crystal & space group & system & functional & remark & result & experimental value \\
\hline
Cs4La3YO8 & R-3m & - & r2SCAN shifted to the HSE06 gap & - & RI at 589 nm (polarization ⊥ c) 1.97; refractive index n_c at 589 nm 1.91 & - \\
Ca2ZrO4 & Pbam & calcium self-interstitial & r2SCAN with HSE06 band edges & further charges may be stable & (+2/+1) charge transition level above the VBM 4.60 eV; (+2/+1) charge transition level below the CBM 0.87 eV; (+1/0) charge transition level above the VBM 5.03 eV; (+1/0) charge transition level below the CBM 0.44 eV & - \\
Ag2Mg(CO3)2 & C2/m & - & r2SCAN shifted to the HSE06 gap & - & long-wavelength index of refraction 1.79; electronic dielectric constant 3.21; n(589 nm) 1.82; long-wavelength refractive-index anisotropy 0.188; birefringence at 589 nm 0.202; Abbe number 40 & - \\
W3Be gate electrode on a-HfO2 & - & - & DFT (r2SCAN) & a learned potential made the glass & vacuum work function of the separated metal slab 4.264 eV; ideal work of separation with unrelaxed surfaces 3.021 J/m² & - \\
HgCrIO6 & P312 & - & r2SCAN shifted to the HSE06 gap & - & long-wavelength index of refraction 2.15; electronic dielectric constant 4.64; n(589 nm) 2.27; long-wavelength refractive-index anisotropy 0.139; birefringence at 589 nm 0.203; lowest photon energy with direct absorption coefficient α_dir ≥ 1 μm⁻¹ 2.41 eV & - \\
SrPt2Cu3 & P6/mmm & at the lattice parameters of SrPt2Au3 & r2SCAN+SOC & - & mean density of states in a window of roughly ±0.2 eV centred on E_F 0.429 states/eV per atom & - \\
AgIn8 & I4/mmm & (100) surface, 9.8 Å film & HSE03 & - & work function Φ 3.88 eV & - \\
BaIn2GaGe & Imm2 & - & DFT (r2SCAN) & - & maximum ρλ over the transport axes 117 ×10⁻¹⁶ Ω m² & - \\
Hf2Zr4In3C3 & C2/c & - & DFT (r2SCAN) & - & maximum ρλ over the transport axes 76.4 ×10⁻¹⁶ Ω m² & - \\
Ba2InBiO & P21/m & at a temperature of 300 K & r2SCAN+rVV10 & - & median group velocity of heat-carrying phonons along the direction of lowest thermal conductivity 1.0 km/s; median relaxation time τ of the heat carriers in the most thermally resistive direction 18 ps & - \\
A15 Nb3Si & Pm-3n & under uniaxial strain of +0.8% in the [001] direction & PET-OMat-S (machine-learned potential) & - & cell volume per atom 16.9 A^3/atom & unstrained Nb3Si (Pm-3m): volume = 18.79 Å³/atom (diffraction) \\
RbSbS2 & P-1 & Te on Sb's site, site 2i at 0.28 0.99 0.59 & r2SCAN+rVV10 with HSE06 band edges & further charges may be stable & (+1/-1) charge transition level above the VBM 1.36 eV; (+1/-1) charge transition level below the CBM 1.33 eV & - \\
Sr2PtInO6 & P21/c & - & DFT (r2SCAN) & - & Sr a-axis RMS displacement at 298 K 0.087 Å; u_rms(Sr) along b at 298 K 0.089 Å; root mean square atomic displacement (Sr, ∥ c, 298 K) 0.085 Å; Pt a-axis RMS displacement at 298 K 0.054 Å; u_rms(Pt) along b at 298 K 0.055 Å; root mean square atomic displacement (Pt, ∥ c, 298 K) 0.053 Å & - \\
Ti5Sn17Sb2O48 & C2 & - & r2SCANh & - & max. atomic moment 0.67 μB; J_s 0.03 T & - \\
Pd3Bi2As & Cmc21 & - & DFT (r2SCAN) & - & mean atoms-in-molecules (AIM) charge on Pd -0.28 e; mean atoms-in-molecules (AIM) charge on Bi 0.43 e; mean atoms-in-molecules (AIM) charge on As -0.02 e & - \\
MgZrIrIn & F-43m & - & hybrid DFT (HSE06) & - & lowest zone-center optical phonon frequency (negative if imaginary) 131.4 cm^-1 & - \\